First-principles data

[r2SCAN+rVV10] W2TiMoTe8 in P3m1: unit cell dimension a = 3.591 Å, lattice constant c = 28.28 Å, mass per unit volume = 8.054 g/cm3, ⟨dNN⟩ = 2.739 Å, shortest Mo–neighbor distance in the first coordination shell = 2.732 Å, maximum first-shell Mo–neighbour separation r_max = 2.733 Å
[DFT-r2SCAN] Ca2HgF6 in Immm, (001) plane strained biaxially by +1.2%: unit cell dimension a = 3.912 Å, b-axis length = 5.552 Å, lattice constant c = 11.50 Å, mass per unit volume = 5.247 g/cm3, ⟨dNN⟩ = 2.360 Å, shortest F–neighbor distance in the first coordination shell = 2.355 Å
[DFT-r2SCAN] LaPtAlSi2 in I4mm: unit cell dimension a = 4.379 Å, lattice constant c = 9.944 Å, mass per unit volume = 7.265 g/cm3, ⟨dNN⟩ = 2.609 Å
[DFT-r2SCAN] In3GaNAs3 in R3m, at 4 gigapascals: unit cell dimension a = 3.989 Å, lattice constant c = 39.77 Å, mass per unit volume = 5.934 g/cm3, ⟨dNN⟩ = 2.395 Å
[DFT-r2SCAN] Mg2NiAl3 in P63/mmc: unit cell dimension a = 5.242 Å, lattice constant c = 8.138 Å
[DFT-PBEsol] CaCrRh2 in P4/mmm, at 12 GPa: unit cell dimension a = 2.865 Å, lattice constant c = 7.132 Å, mass per unit volume = 8.447 g/cm3, ⟨dNN⟩ = 2.589 Å, shortest Cr–neighbor distance in the first coordination shell = 2.497 Å, maximum first-shell Cr–neighbour separation r_max = 2.497 Å
[DFT-PBEsol] RbAuHgS2 in P-1, As replacing S, 1/12 substitution: unit cell dimension a = 5.729 Å, b-axis length = 6.878 Å, lattice constant c = 7.329 Å, ⟨dNN⟩ at the dopant site = 2.402 Å, change in average atomic volume = 0.721 %
[MS2] wurtzite ZnS in P63mc: unit cell dimension a = 3.801 Å, lattice constant c = 6.232 Å; vs measured: a = 3.814, c = 6.257 Å (wurtzite)
[DFT-r2SCAN] δ-Pd2Al3: unit cell dimension a = 4.210 Å, lattice constant c = 5.175 Å, mass per unit volume = 6.140 g/cm3, ⟨dNN⟩ = 2.534 Å, average distance between Al and its 6 nearest neighbours = 2.626 Å; vs measured: a = 4.216, c = 5.166 Å (hexagonal, X-ray diffraction), density 6.132 g/cm³ (X-ray)
[r2SCAN+rVV10] rhombohedral LaAlO3 in R-3c: unit cell dimension a = 5.354 Å, lattice constant c = 13.078 Å; vs measured: a = 3.79 Å (rhombohedrally distorted perovskite, pseudo-cubic cell)
[vdW-DF3-opt2] Tl2S in R3: unit cell dimension a = 12.338 Å, lattice constant c = 18.152 Å; vs measured: a = 12.12, c = 18.175 Å (X-ray diffraction)
[DFT-r2SCAN] WMoRu5Ag in Amm2: unit cell dimension a = 4.377 Å, b-axis length = 5.529 Å, lattice constant c = 9.467 Å, mass per unit volume = 12.94 g/cm3, ⟨dNN⟩ = 2.674 Å
[r2SCAN+D3(BJ)] InSb2Te4, atomically thin sheet, parallel bilayer, Te-on-Sb stacking: unit cell dimension a = 4.288 Å, ⟨dNN⟩ = 3.028 Å, out-of-plane distance between the outermost atoms = 25.02 Å, centre-to-centre interlayer spacing = 14.03 Å
[DFT-HSE06] AuTaBr6 in R-3: unit cell dimension a = 6.737 Å, lattice constant c = 18.30 Å, mass per unit volume = 5.937 g/cm3, ⟨dNN⟩ = 2.559 Å, shortest Ta–neighbor distance in the first coordination shell = 2.515 Å, maximum first-shell Ta–neighbour separation r_max = 2.515 Å
[DFT-r2SCAN] Zr2CuTe4 in Fd-3m: unit cell dimension a = 11.71 Å
[DFT-r2SCAN] KIBr2 in R-3m: unit cell dimension a = 5.231 Å, lattice constant c = 24.65 Å